Calculated properties

According to r²SCAN, Au2BaMgZn in I-4m2, tetragonal has a bulk resistivity × MFP, c direction of 27.28 10⁻¹⁶ Ω m². At the r2SCAN+rVV10 level, Ag2Br6NaY in R3, rhombohedral shows an electron band mass of 0.37 m_e. At the r²SCAN level, F6SbZn in R-3, rhombohedral shows a computed band gap with SOC of 0.00 eV. At the PET-OMat-S (machine-learned potential) level, CaIn2Pd4Sn in R-3m, rhombohedral shows a Hill shear modulus of 22.48 GPa, a Young's modulus (Voigt–Reuss–Hill average) of 62.17 GPa, a C11 of 135.0 GPa, a C12 of 74.03 GPa, a C13 of 65.32 GPa and a C33 of 120.1 GPa. At the r2SCAN+U shifted to the HSE06 gap level, CrO6PaSi in P-31c, trigonal shows a lowest photon energy with direct absorption coefficient α_dir ≥ 1 μm⁻¹ of 4.03 eV, a computed excess of the optical onset over the energy gap of 0.15 eV, a lowest photon energy with direct absorption coefficient α_dir ≥ 10 μm⁻¹ of 4.77 eV, an α at 589 nm (direct transitions only) of 0.00 per μm and a limiting efficiency of a 0.5-micrometre-thick solar cell based on the direct absorption spectrum of 0.0 %. According to r²SCAN, CLa2O5 in C2/c, monoclinic has a B/G of 2.38, a longitudinal elastic wave velocity (v_l) of 5.85 km/s, a v_t of 3.04 km/s, a Debye-averaged speed of sound of 3.40 km/s, a Debye temperature of 416 K and a κ_L,min of 1.1 W/(m K). According to r²SCAN, Ag2Ba8Zn in C2/m, monoclinic has a net spin moment of 0.1 Bohr magnetons per atom. According to r2SCAN+rVV10, C6H11Cl13N2Zn6 in C2 has a linear pressure coefficient of E_g of -38.4 meV/GPa, a computed slope of E_g versus the natural logarithm of volume of 0.49 eV, a computed direct-gap volume deformation potential a_V of 0.49 eV and a modulus of hydrostatic compression of 12.8 GPa. At the HSE06 level, H2ILiSe in Pmma, orthorhombic shows a computed minimum vertical gap between the valence and conduction bands of 4.54 eV, a computed band gap with SOC of 4.06 eV and a computed minimum direct band gap with spin-orbit coupling of 4.23 eV. At the PBEsol level, Ta2Pb in Cmcm shows a Debye temperature (elastic) of 262.8 K. At the r²SCAN level, BaGaSn3 in I4mm, tetragonal shows an average QTAIM charge of Ba of 1.29 e, an average QTAIM charge of Ga of -0.19 e and an average QTAIM charge of Sn of -0.37 e. According to r2SCAN+U, Br5Ce4Ir in C2/m, monoclinic has a 5d-projected local density of states at the Fermi level per eV per cerium atom of 0.28, a 4f-projected local density of states at the Fermi level per eV per cerium atom of 0.036, a 5d-projected local density of states at the Fermi level per eV per iridium atom of 0.023 and a 4p-projected local density of states at the Fermi level per eV per bromine atom of 0.010. At the r²SCAN level, Ba2InHfO6 in Fm-3m shows a Curie temp. of 150 K, a mean-field ordering temperature of 182 K, a paramagnetic Curie temperature θ_p of 182 K and a width of the magnon spectrum of 746 meV. According to r2SCAN+rVV10, P63/mmc Co(0001) on P-6m2 TaN(10-10) has an ideal work of separation of 2.73 J m-2, a shortest interatomic distance across the interface of 1.93 Å and a work function difference (Co minus TaN) of -0.241 eV. According to r²SCAN, Ca2CuAu2 in Immm has a free-carrier plasma frequency of 5.01 eV, a root mean square (RMS) electron velocity on the Fermi surface of 7.28 ×10⁵ m/s, a λ × ρ_0 of 15.3 ×10⁻¹⁶ Ω m², a ħω_p,min of 3.97 eV, a largest intraband plasma frequency of 6.04 eV and a product of bulk resistivity and mean free path (ρ_0λ) along the optimal axis of 11.4 ×10⁻¹⁶ Ω m². According to r2SCAN+rVV10, a-HfO2–TiO2–SiO2 (53 mol% HfO2, 25 mol% TiO2, 22 mol% SiO2) (remark: a learned potential made the glass; this method failed its lab check; its conductivities tend to be low) has a k_AF (T = 100 K) of 0.362 W/(m K), a k_AF (T = 150 K) of 0.511 W/(m K), a k_AF (T = 200 K) of 0.625 W/(m K), a k_AF (T = 250 K) of 0.710 W/(m K), a k_AF (T = 400 K) of 0.855 W/(m K) and a k_AF (T = 500 K) of 0.903 W/(m K). According to r2SCAN+rVV10, anti-K2NiF4-type As2Ba4O has an electron band mass of 0.29 m_e. At the r²SCAN level, K2GeO2S in C2/m shows a shortest Ge–O bond length of 1.71 Å, a shortest Ge–S bond length of 2.15 Å and a shortest K–O bond length of 2.70 Å. At the r2SCAN+rVV10 with HSE06 band edges level, the LaCd(100) (Pm-3m)/NbBO4(110) (I41/amd) interface (remark: this method failed a lab check: a barrier's change between two metals on one substrate) shows an n-type SBH of 0.44 eV and a p-type SBH of 3.86 eV. At the OFR2 level, InSb4Te7 in P-3m1, trigonal (-0.8% biaxial strain parallel to (0001)) shows a near-Fermi-level density of states (DOS, window half-width ≈ 0.4 eV) of 0.242 states/eV per atom. At the PBEsol level, ZnAg6Al in P-6m2 (on the lattice of MgAg6Al) shows a near-Fermi-level density of states (DOS, window half-width ≈ 0.2 eV) of 0.316 states/eV per atom. According to LAK, C5H13Cl3N2Mn in P21, monoclinic has a maximum local spin moment of 4.444 μ_B. According to r2SCAN+SOC, negative charge carriers (e⁻) in Pt3Sc2Si2 in Pbam, orthorhombic (remark: The undoped crystal's own electrons and holes change the coefficient by 10 μV/K or more up to 10²¹ per cm³ at 300 K, up to 10²¹ at 600 K and up to 10²¹ at 900 K, and the second set's often at heavier doping and lower temperature too. Those values, of which some even have their sign reversed, hang on the overlap, and on giving electrons and holes the same relaxation time. HSE06 gives these bands no gap) has a Seebeck coefficient S at T = 900 K and doping concentration 1e+18 cm⁻³ of 10 μV/K, a Seebeck coefficient S at T = 900 K and doping concentration 1e+19 cm⁻³ of 10 μV/K, a Seebeck coefficient S at T = 900 K and doping concentration 1e+20 cm⁻³ of 10 μV/K and a Seebeck coefficient S at T = 900 K and doping concentration 1e+21 cm⁻³ of 4 μV/K. At the r²SCAN level, GaPd2Sr2Zn in Ibam, orthorhombic shows a shortest Pd–Ga bond length of 2.56 Å, a shortest Pd–Zn bond length of 2.61 Å and a shortest Sr–Zn bond length of 3.25 Å. At the r²SCAN level, NaRh6Si4 in P-6m2 shows an ε″ (interband, 0.5 eV) of 43, an ε″ (interband, 0.75 eV) of 36, an ε″ (interband, 1 eV) of 34, an ε″ (interband, 1.25 eV) of 27, an ε″ (interband, 1.5 eV) of 24 and an ε″ (interband, 2 eV) of 18. According to r2SCAN+rVV10, a ZrIr3(110) (Pm-3m)/LaCrO3(100) (Pnma) junction has a shortest interatomic distance across the interface of 2.01 Å and an interfacial dipole shift of -0.12 eV. According to r²SCAN, Tl on Ga's site in amorphous InGaZnO4 (mean over sites) (remark: the same calculation in HSE06 failed its lab check; a learned potential made the glass) has a (+1/0) defect level above the top of the valence band of 0.00 eV, an acceptor ionization energy (0/-1) of 1.98 eV, a (-1/-2) defect level above the top of the valence band of 1.40 eV and a (0/-2) defect level above the top of the valence band of 1.72 eV. According to r2SCAN+rVV10, AsSe7Sn4 in Cm, monoclinic has a DOS at the Fermi level (SOC included) of 0.33 per eV per atom. At the r2SCAN+rVV10 with HSE06 band edges level, lithium substituting for cadmium in ordered Cd0.5Zn0.5Se in R3m, rhombohedral (at the defect's most favorable μ limit) shows a formation energy ΔE_f with the Fermi level at the center of the bandgap of 0.10 eV. At the r²SCAN level, RbBe4(BO3)3 in Pnma shows an elastic shear modulus of 49.6 GPa, an elastic modulus of 118 GPa, a Poisson's ratio (μ) of 0.19, a crystallographic density D_x of 2.79 g/cm³, a modulus of hydrostatic compression of 50.3 GPa and an elastic anisotropy (universal index) of 2.4. According to r²SCAN, Gd2O7Zr2 in Fd-3m, cubic has an average phonon frequency of the Gd atoms of 108 cm^-1, an average phonon frequency of the Zr atoms of 223 cm^-1 and an average phonon frequency of the O atoms of 403 cm^-1. At the HSE06+D3 level, Cu3AsS4 in Pmn21 shows a heat of formation of -0.3 eV per atom. In the lab, it shows a formation enthalpy of -172.2 kJ/mol (powder, 298 K, EMF).